Calculated properties

[HSE06 + SOC] Cd2O3Zn [Imm2, no. 44]: intrinsic a-axis conductivity per unit relaxation time (σa/τ) at T = 900 K = 0.0039 ×10¹⁸ per Ω m s, ratio of b-axis electrical conductivity to relaxation time at 900 K without doping = 0.0042 ×10¹⁸ per Ω m s, intrinsic c-axis conductivity normalised by the relaxation time τ at 900 K = 0.0041 ×10¹⁸ per Ω m s
[r2SCAN+U] CrO6SnZr [P42nm, no. 102]: magnitude of CQ(Zr) = 34.8 MHz, highest NQR transition frequency for Zr = 10.4 MHz, electric field gradient Vzz at Sn = 5.75 ×10²¹ V/m², EFG asymmetry (Sn) = 0.08
[DFT-r2SCAN] In6O12Re [R-3, no. 148]: log-log slope of magnetic moment versus volume = -0.02, bulk modulus of elasticity = 170 GPa
[DFT-r2SCAN] Ca2GeO4 [P21/c]: average Bader charge of Ca = 1.61 e, average Bader charge of Ge = 2.37 e, average Bader charge of O = -1.40 e
[DFT-r2SCAN] wurtzite MgS: atomic volume = 22.6 Å3/atom; vs experiment: MgS (Fm-3m): volume 17.61 Å³/atom (diffraction)
[r2SCAN+rVV10] Li(100) on a ZrSiSe(001) substrate: work per unit area to separate the interface into two free surfaces = 1.10 J/m², shortest interatomic distance across the interface = 2.43 Å, contact potential difference Φ(Li) − Φ(ZrSiSe) = -1.78 eV
[r2SCAN + SOC] CoPTa [Pnma, no. 62]: mL(Co) with spins along the c direction = 0.044 μ_B
[RPBE] BiInLi2 [Fm-3m, no. 225], (111) facet: energy of hydrogen adsorption with the revised Perdew–Burke–Ernzerhof (RPBE) functional = 0.46 eV, OH adsorption energy using the revised PBE functional of Hammer, Hansen and Nørskov = -0.85 eV, RPBE ΔΔE_ads (H − OH) = 1.31 eV